Simulation summary

Crystal  Space group  Case  Method  Remark  Result  experimental value
Ag1 As2 Ga1 P2 Si2(102) surface  P-4  -  r²SCAN  -  surface energy 0.67 J/m²  -
Bi2 K1 Pd2  C2/m  -  r2SCAN+rVV10  -  Pd quadrupolar coupling magnitude 76.5 MHz; highest pure quadrupole resonance frequency of palladium 20.3 MHz; Vzz(Bi) 46.2 ×10²¹ V/m²; EFG asymmetry parameter η at the Bi site 0.12; Bi quadrupolar coupling magnitude 472 MHz; highest pure quadrupole resonance frequency of bismuth 78.6 MHz  -
Hf2ZrGa4  I4/mmm  -  r²SCAN  -  mean atomic volume 18.3 Å^3/atom  -
Cs1 O3 P1  P21/c  -  r²SCAN  -  effective electron mass at 2° to the [10−1] direction 0.45 m₀; electron effective mass along b 0.46 m₀; electron mass in a direction 23° away from the perpendicular to the b–c plane 0.47 m₀  -
Ce2 Li3 Pa1 S6  C2/m  -  r²SCAN  -  occupation n_5d per Ce atom 1.8; occupation n_4f per Ce atom 1.3; normalized first moment of the occupied Ce 4f projected density of states about EF -0.86 eV; occupation n_6d per Pa atom 2.4; occupation n_5f per Pa atom 1.9; normalized first moment of the occupied Pa 5f projected density of states about EF -1.56 eV  -
TbErAg2Se4  Cmm2  Se vacancy, site 4e at 0 0.3 0.28, in the growth that favours it most  r2SCAN with HSE06 band edges  further charges may be stable  defect formation energy with EF halfway between the VBM and CBM 2.68 eV  -
Tl6SI4  P4/mnc  -  r2SCAN+rVV10  -  rms thermal displacement of Tl atoms parallel to c at 298 K 0.169 Å; 298 K rms displacement ⟨u_⊥c²⟩^(1/2) of thallium atoms 0.183 Å; rms thermal displacement of S atoms parallel to c at 298 K 0.138 Å; 298 K rms displacement ⟨u_⊥c²⟩^(1/2) of sulfur atoms 0.144 Å; rms thermal displacement of I atoms parallel to c at 298 K 0.192 Å; 298 K rms displacement ⟨u_⊥c²⟩^(1/2) of iodine atoms 0.175 Å  -
La2CdZnTi2O9  P21/c  -  HSE  -  computed bandgap 4.36 eV  -
As2 Ba2 In2 P1  C2/m  -  r2SCAN+rVV10  -  barium 5d density of states at the Fermi energy per eV per barium atom 0.13; indium 5s density of states at the Fermi energy per eV per indium atom 0.071; indium 5p density of states at the Fermi energy per eV per indium atom 0.20; arsenic 4s density of states at the Fermi energy per eV per arsenic atom 0.004; arsenic 4p density of states at the Fermi energy per eV per arsenic atom 0.51; phosphorus 3p density of states at the Fermi energy per eV per phosphorus atom 0.41  -
F6 Ga1 Hf1 In1  C2  -  r2SCAN shifted to the HSE06 gap  -  long-wavelength refractive index 1.68; optical dielectric constant 2.82; refractive index at 589 nm 1.72; double refraction at long wavelengths 0.032; birefringence at 589 nm 0.043; Abbe number 21  -
Au2 Ge1 O3  Cmc21  -  HSE  -  computed smallest direct band-gap energy Eg,dir 0.61 eV; computed SOC-corrected band gap 0.57 eV  -
C9H8OS  P212121  -  r2SCAN+rVV10 shifted to the HSE06 gap  -  index of refraction along a at a wavelength of 589 nm 1.74; refractive index nb at 589 nm 2.18; refractive index at 589 nm for light polarized along c 1.68  -
Ca3 Ga2 Pd6  Im-3m  -  r²SCAN  -  mean atomic volume 19.5 Å^3/atom  -
F3 O2 V2  P-1  -  r2SCAN+U  -  average QTAIM atomic volume of V 7.3 Å^3; average QTAIM atomic volume of O 11.9 Å^3; average QTAIM atomic volume of F 12.4 Å^3  -
La1 Mg1 Si2 Zn2  P-3m1  -  r²SCAN  -  bulk modulus 78 GPa  -
N3 Y2 Zr1  P-3m1  -  HSE  -  bulk modulus 204 GPa  -
Pd2Ge–Si(111) interface  -  -  r²SCAN  -  interface energy per unit area -0.19 J/m²  -
Ga1 N1 Zr3  Cmcm  -  DFT-LDA  doubtful: it includes the strain energy of another functional's geometry  formation energy per atom -1.26 eV per atom  -
Ag2 Ba1 F6 Mg1  P21/c  -  r²SCAN  -  formation energy per atom -2.80 eV per atom  -
C4 Mo2 Nb1 Ta1  Pmm2  at the lattice parameters of Ti2TaNbC4  r²SCAN  -  N(E) within ~0.2 eV of EF 0.433 states/eV per atom  -
In1 Nb5  P4/mmm  +3.6% isotropic strain within the (001) plane  HSE  -  computed bandgap 0.00 eV  -
film of Os(0001) on rock salt-structured HfC(001)  -  -  r2SCAN+rVV10  -  separation work 3.40 J/m²; metal–substrate work of adhesion Wa (not exceeding 2σ_metal) 3.40 J/m²; equilibrium wetting angle θeq 93.8 deg; interfacial spacing d 2.23 Å  -
Mg2 Pb1 Rb4 Sn1  Amm2  Sn-119 Moessbauer spectrometry  r²SCAN  -  Sn IS vs. CaSnO3 or SnO2 2.08 mm/s; quadrupole splitting (QS) at the Sn site -0.24 mm/s; Vzz(Sn) 2.54 ×10²¹ V/m²; EFG asymmetry parameter η at the Sn site 0.87  -
CdIn4Sb4S  R3m  -  r2SCAN+rVV10  -  D(EF) with spin-orbit interaction 0.00 per eV per atom  -
Y3ScCu4  P4/mmm  -  r²SCAN  -  worst-axis ρ0λ 16.8 ×10⁻¹⁶ Ω m²  -
4H-SnS2  P63mc  pressure: 8 GPa  HSE06+D3(BJ)  -  computed bandgap 1.55 eV  SnS2 (4-layer polytype, P63mc) at ambient pressure: band gap = 2.22 eV (optical absorption)
Ag1 Cl6 Lu1 Rb2  Fm-3m  -  CHGNet 0.3.0 (machine-learned potential)  without LO-TO splitting  highest-frequency Γ mode without LO–TO splitting 269 1/cm  -
C  Fd-3m  nearest-neighbor O_C–O_C pair  HSE  -  binding energy for Fermi level at the valence band maximum (energy released on pairing) 3.83 eV; binding energy for Fermi level in the middle of the gap (energy released on pairing) 4.90 eV; binding energy for Fermi level at the conduction band minimum (energy released on pairing) 3.79 eV; binding energy for neutral defects (energy released on pairing) 4.90 eV  -
Co2 Se1 Te3  C2/m  -  r2SCAN+rVV10  -  mean atomic volume 21.4 Å^3/atom  -
Cr2SnV3(PO4)6  P1  -  HSE  -  highest Cr on-site moment magnitude within atom-centered spheres 3.20 Bohr magnetons; highest V on-site moment magnitude within atom-centered spheres 1.51 Bohr magnetons  -
Br4 Ga1 K2 Na1  P2/m  -  r2SCAN+rVV10  -  Vzz(Na) 0.151 ×10²¹ V/m²; EFG asymmetry parameter η at the Na site 0.14; Na quadrupolar coupling magnitude 0.379 MHz; highest pure quadrupole resonance frequency of sodium 0.190 MHz; Vzz(Ga) 0.39 ×10²¹ V/m²; EFG asymmetry parameter η at the Ga site 0.75  -
NaTiVS4  Cm  -  HSE  -  computed smallest direct band-gap energy Eg,dir 1.09 eV  -